| Compound | Space group | Method | Remark | Formation enthalpy [eV per atom] | measured |
|---|---|---|---|---|---|
| YSc3Al4Sn4 | Cm | r2SCAN+rVV10 | doubtful: it includes the strain energy of another functional's geometry | -0.47 | - |
| Na5Li3Cl8 | R-3m | r²SCAN | - | -2.07 | - |
| L12 TiPt3 | - | RPA@r2SCAN | - | -0.88 | - |
| CoTi4Te8 | C2/m | r2SCAN+rVV10 | - | -0.74 | - |
| ZnBe3Se4 | I-42m | r2SCAN+rVV10 | - | -0.90 | - |
| B2 YAg | - | PBEsol | - | -0.35 | formation enthalpy = -53.6 kJ/mol |
| Ti4Cd3 | P6/mmm | HSE06 | doubtful | 0.16 | - |
| Ca3Ir2Ge2 | Pbcm | r²SCAN | - | -0.77 | - |